Computed values

Experiment gives Bi2Ti4O11 (C2/c) a density of 6.1 g/cm³ (single crystal, pycnometric). Calculations on bismuth tetratitanate (Bi₂Ti₄O₁₁) in C2/c, #15 with r²SCAN yield an energy above hull (E_hull) of 0.0 meV atom⁻¹, an E_coh of 5.96 eV per atom, a mass density of 6.24 g/cm3 and a ΔHf (incl. SOC) of -2.699 eV per atom.
With r2SCAN+rVV10, we obtain for KSnBi in P6₃mc, #186 an electric field gradient Vzz at Bi of -24.9 ×10²¹ V/m², an EFG asymmetry parameter η at the Bi site of 0.00, a modulus of the bismuth nuclear quadrupole coupling e²Qq/h of 254 MHz and a highest pure quadrupole resonance frequency of bismuth of 42.3 MHz.
With r2SCAN+rVV10, we obtain for Cs₃AcV₂S₈ in P-3m1, #164 an energy above hull (E_hull) of 74 meV atom⁻¹, an E_coh of 4.36 eV per atom, a mass density of 3.58 g/cm3 and a ΔHf (incl. SOC) of -1.457 eV per atom.
With r²SCAN, we obtain for Cu₂CdSiTeS₃ in Cm, #8 a Pugh ratio (K/G) of 2.56, a longitudinal speed of sound of 4.74 km/s, a S-wave velocity VS of 2.40 km/s, a mean sound speed of 2.69 km/s, a Debye temperature of 290 K and a lower limit of lattice thermal conductivity of 0.70 W/m-K.
With r²SCAN, we obtain for Mg2RuGa6 in P-3m1 a cell volume per atom of 17 Å3/atom.
With r2SCAN+U, we obtain for orthorhombic holmium orthoferrite an O rms displacement from equilibrium along a, ⟨u_a²⟩^(1/2), at 298 K of 0.072 Å, a square root of the b-axis mean-square displacement of O at 298 K of 0.078 Å and an rms displacement of O along c at 298 K of 0.074 Å.
With r²SCAN, we obtain for YMoAlC in P2₁/m, #11 a cell volume per atom of 16 Å3/atom.
With r2SCAN+U+rVV10, we obtain for CoMn₂O₆ in Cmce, #64 a cell volume per atom of 10 Å3/atom.
Calculations on YSbF8 in P21/m with r²SCAN yield an energy above hull (E_hull) of 0.0 meV atom⁻¹, an E_coh of 4.61 eV per atom, a mass density of 4.45 g/cm3 and a ΔHf (incl. SOC) of -3.232 eV per atom.
Measurements on unstrained SrRuO3 (Pnma) find a volume of 12.08 Å³/atom (diffraction). With MACE-MPA-0 (machine-learned potential), we obtain for SrRuO3 in I4/mcm (-2% uniaxial strain along [001]) a cell volume per atom of 13 Å3/atom.
With r²SCAN, we obtain for AcBiO4 in I41/a a cell volume per atom of 16 Å3/atom.
With r²SCAN, we obtain for MnZr2Se4 in C2/m an average net Bader charge per Mn atom of 1.08 e, an average net Bader charge per Zr atom of 1.80 e and an average net Bader charge per Se atom of -1.17 e.